LiAlO2 (space group P63/mmc), at 4 GPa by LDA (VWN) => theoretical band gap 4.09 eV
MoLiPO (space group Pmma), biaxially strained by +1.2% in the (100) plane by vdW-DF2 => theoretical band gap 0.00 eV
Na4Sc3RuO8 (space group R-3m) by r2SCAN => theoretical band gap 0.54 eV
ReTlOCl4 (space group C2/m) by HSE06 => theoretical band gap 1.03 eV
wurtzite ZnTe (space group P63mc), +1.2% shear strain between [11-20] and [0001] by r2SCAN => theoretical band gap 1.83 eV [experimental value: ZnTe (P63mc): band gap = 2.3 eV (nanostructure, micro-photoluminescence of single nanowires at room temperature)]
ScYCS (space group P-3m1) by LDA => theoretical band gap 0.00 eV
Rb3AcAs2O8 (space group P-3m1) by HSE06 => theoretical band gap 5.48 eV
CoMnZrGe (space group F-43m) by r²SCAN+rVV10 => theoretical band gap 0.33 eV
Cs2Hg3Sn2S8 (space group P-1) by r2SCAN => theoretical band gap 2.06 eV
ordered Ba1.5Sr0.5PbO3 (space group P-3m1) by DD-RSH-CAM+SOC => theoretical band gap 4.05 eV
Ga2AlNP2 (space group I-4m2), +1.5% uniaxial strain along [001] by r2SCAN => theoretical band gap 0.93 eV
RuHf6Sb2 (space group P-62m) by r2SCAN => theoretical band gap 0.00 eV
Bi2TeO6 (space group Aea2), biaxially strained by +1.5% in the (001) plane by r2SCAN => theoretical band gap 1.88 eV
cubic Sc2O3 by GW (G0W0 from r²SCAN) => theoretical band gap 6.51 eV [experimental value: band gap = 6.0 eV (approximate)]
Ta2BaO6 (space group Pbam) by HSEsol => theoretical band gap 4.43 eV [experimental value: Ta2BaO6 (orthorhombic): band gap = 4.1 eV]
FeCo2Sn (space group P4/mmm), +1.6% biaxial strain in the (001) plane by LDA => theoretical band gap 0.00 eV
AlSnRbF6 (space group P1) by r2SCAN (remark: doubtful) => theoretical band gap 5.13 eV
Pt2B (space group Fddd), (010) face, 6.4 Å thin film by HSE06 => theoretical band gap 0.00 eV
PaBi3Tl3Se8 (space group R-3m) by HSE06 => theoretical band gap 1.05 eV
Pb2O3 (space group P21/c), r2SCAN-optimized structure by HISS => theoretical band gap 2.39 eV
Sn8PdAgNi4 (space group C2/m), biaxially strained by -1% in the (001) plane by r²SCAN+rVV10 => theoretical band gap 0.00 eV
GaNi5As (space group P4/mmm) by LDA => theoretical band gap 0.00 eV
MgNaAs (space group P4/nmm) by GW (G0W0 from r²SCAN) => theoretical band gap 2.30 eV
AuTa5 (space group P2/m) by PBEsol => theoretical band gap 0.00 eV